Simulation summary

Crystal; Symmetry; System; experiment; Theory; Result
L12 NaPb₃; -; -; -; GGA-PBEsol; "frequency of the lowest Γ-point optical mode (negative values denote imaginary frequencies) 52.58 cm⁻¹; isotropically averaged linear thermal expansion coefficient (TEC) at 300 K 23.82 ppm/°C; thermodynamic Grüneisen parameter γ_th at 300 K 1.910; constant-pressure heat capacity (Cp) at 300 K 103.76 J/(mol K); 298.15 K entropy 218.96 J/(mol K)"
3C-SiC; F4̄3m; at 2 GPa; "SiC (F-43m) at ambient pressure: standard entropy = 17 J/(mol K) (298.15 K, evaluated compilation); SiC (phase not stated) at ambient pressure: Grüneisen parameter = 0.76 (300 K); SiC (β, F-43m) at ambient pressure: linear thermal expansion coefficient = 4.5 10⁻⁶/K, heat capacity = 26.8 J/(mol K) (298.15 K)"; GGA-PBEsol; "isotropically averaged linear thermal expansion coefficient (TEC) at 300 K 2.181 ppm/°C; thermodynamic Grüneisen parameter γ_th at 300 K 0.689; constant-pressure heat capacity (Cp) at 300 K 26.98 J/(mol K); 298.15 K entropy 16.930 J/(mol K)"
cubic CsBaAs; F4̄3m; -; -; PBEsol, harmonic, at constant volume; PBEsol harmonic phonon heat capacity C_V at 298 K 73.8 J/(mol K)
rhombohedral LiLaPo₂; R3̄m; temperature: 300; -; PET-MAD, anharmonic (SCPH), at 300 K, on a structure that the potential relaxed and DFT didn't; "V(300 K) from SCPH with an ML potential 34.10 Å³ per atom; vibrational entropy at 300 K from SCPH with a machine-learning potential 190.4 J/(mol K)"